Calculated properties

[r2SCAN meta-GGA] LaYTl2Te2S2 in P2/m: atomic volume = 33.0 Å³/atom
[HSE06 hybrid DFT] TlInF6 in R-3: atomic volume = 16.9 Å³/atom
[vdW-DF3-opt1] Rb4HCl2Br in P2/m: atomic volume = 34.2 Å³/atom
[r2SCAN meta-GGA] Sr3PaO6 in R-3: atomic volume = 17.9 Å³/atom
[DFT (PBEsol)] MgCd4Se4S in P1: atomic volume = 27.0 Å³/atom
[r2SCAN meta-GGA] scheelite-type SrMoO4 in I41/a: atomic volume = 14.7 Å³/atom [experimental value: volume 14.64 Å³/atom (298 K, diffraction)]
[r2SCAN meta-GGA] Fe3AlGe in R-3m: atomic volume = 13.7 Å³/atom
[r2SCAN meta-GGA] Sr5Pd3 in I4/mcm: atomic volume = 31.3 Å³/atom